Computed values

With r2SCAN meta-GGA, we obtain for Cs2GaH3P4O14 [P21/c] (remark: has imaginary modes; without LO-TO splitting) a highest optical phonon frequency at Γ of 2851 cm^-1.
With DFT (PBEsol), we obtain for SrCuSn [P63/mmc] (remark: without LO-TO splitting) a highest optical phonon frequency at Γ of 204 cm^-1.
As measured, H2 (P63/mmc) has a highest zone-centre phonon of 4150 cm⁻¹ (coherent Raman spectroscopy of the Q1(0) vibron). Calculations on H [I4/mmm] with rVV10 (remark: without LO-TO splitting) yield a highest optical phonon frequency at Γ of 4384 cm^-1.
Calculations on LaCN2Cl [P2_1/m] (-3.6% biaxial strain in (001), no Poisson relaxation) with DFT (PBEsol) (remark: without LO-TO splitting) yield a highest optical phonon frequency at Γ of 2133 cm^-1.
Measurements on Si0.5Ge0.5 (diamond-type random alloy, Fd-3m) find a highest zone-centre phonon of 490 cm⁻¹ (film, 300 K, Raman scattering). With PET-OMat-S (machine-learned potential), we obtain for SiGe [Imm2] (-2.4% biaxial strain in (001), no Poisson relaxation) (remark: without LO-TO splitting) a highest optical phonon frequency at Γ of 470 cm^-1.
With MACE-MPA-0 (machine-learned potential), we obtain for calcium lanthanum yttrium oxide (Ca2La3YO8) [Amm2] (remark: without LO-TO splitting) a highest optical phonon frequency at Γ of 701 cm^-1.
Calculations on strontium palladium bromide (SrPdBr6) [R-3] with DFT (PBEsol) (remark: without LO-TO splitting) yield a highest optical phonon frequency at Γ of 248 cm^-1.
With DFT (PBEsol), we obtain for Pd3AgCu2 intermetallic [P-3m1] ([11-20], [0001] shear strain component = +3.6%) (remark: without LO-TO splitting) a highest optical phonon frequency at Γ of 255 cm^-1.
Calculations on Rb2Sn2PSb [P3m1] with DFT (PBEsol) (remark: without LO-TO splitting) yield a highest optical phonon frequency at Γ of 263 cm^-1.
Calculations on RaMgPH [P3m1] (-1% equibiaxial strain in (0001)) with HSE06 hybrid DFT (remark: without LO-TO splitting) yield a highest optical phonon frequency at Γ of 1035 cm^-1.
Calculations on Ge3P4 [P-43m] with r2SCAN meta-GGA (remark: without LO-TO splitting) yield a highest optical phonon frequency at Γ of 371 cm^-1.
Calculations on cadmium zinc telluride (Cd3Zn2Te5) [Imm2] with DFT (PBEsol) (remark: without LO-TO splitting) yield a highest optical phonon frequency at Γ of 180 cm^-1.